Measured properties

[experimental] SnO2 (Pbcn, 12 atoms per cell, powder, X-ray diffraction): unit cell volume = 140.8 Å³